Computed values

Crystal & Symmetry & System & Functional & Average volume per atom [Å^3/atom] & measured \\
\hline
tetragonal perovskite SrZrO$_3$ & - & at 3 GPa & r²SCAN & 13.7 & SrZrO3 (Pnma) at ambient pressure: volume 13.79 Å³/atom (diffraction) \\
Mg4CdZnO6 & Pm & - & SevenNet-l3i5 (machine-learned potential) & 15.9 & - \\
MnPd$_2$ & Pnma & - & r²SCAN & 14.8 & - \\
Sr$_2$MnHfO$_6$ & C2/m & - & r²SCAN+U & 12.3 & - \\
Ca$_4$SiGeO$_8$ & Cmmm & - & SevenNet-l3i5 (machine-learned potential) & 11.5 & - \\
Sc$_4$GeTe$_3$ & I4/mmm & - & r²SCAN & 24.5 & - \\
In$_5$Ga$_4$Bi$_2$ & C2/m & - & r²SCAN & 26.2 & - \\
Sc$_2$GeC & P6$_3$/mmc & - & r²SCAN & 16.6 & - \\
Cd3Mg3S2Se4 & P3m1 & - & r²SCAN & 26.3 & - \\
SrCa3Hf4O12 & Pm & - & r²SCAN & 12.9 & - \\
TiW$_2$Ru$_5$Al$_2$ & P4/mmm & - & r²SCAN & 14.1 & - \\
PtAg & Pm$\bar{3}$m & - & GGA-PBEsol & 15.8 & - \\
BaGeTeO$_6$ & P312 & - & r²SCAN & 14.7 & - \\
Co$_7$As$_4$ & Amm2 & - & r²SCAN & 12.4 & - \\
Zr$_2$N$_2$O & I4/mmm & - & MACE-MPA-0 (machine-learned potential) & 18.3 & - \\
Hg$_6$ZnS$_2$Se$_5$ & R3m & - & GGA-PBEsol & 26.9 & - \\
Rb$_2$AgNbS$_4$ & Fddd & - & r²SCAN+rVV10 & 28.9 & volume 29.60 Å³/atom (diffraction) \\
olivine-type LiInGeO$_4$ & - & - & HSE & 11.7 & - \\
Mo$_2$WTiSi$_4$ & Pmm2 & - & HSE12 & 14.6 & - \\
PdNb$_2$S$_6$ & C2/m & - & vdW-DF2 & 21.9 & - \\
Li2CdSiSe4 & I-4 & - & DFT-LDA & 23.0 & - \\
Pd$_4$AuSn & C2/m & - & r²SCAN & 16.1 & - \\
Mg$_2$HfZrRh$_2$Ga$_2$ & P$\bar{4}$m2 & ordered P$\bar{4}$m2 structure with 100% unlike-atom pairs & r²SCAN & 16.8 & - \\
Mn$_2$Pt$_5$Al & Pbam & - & r²SCAN & 14.8 & - \\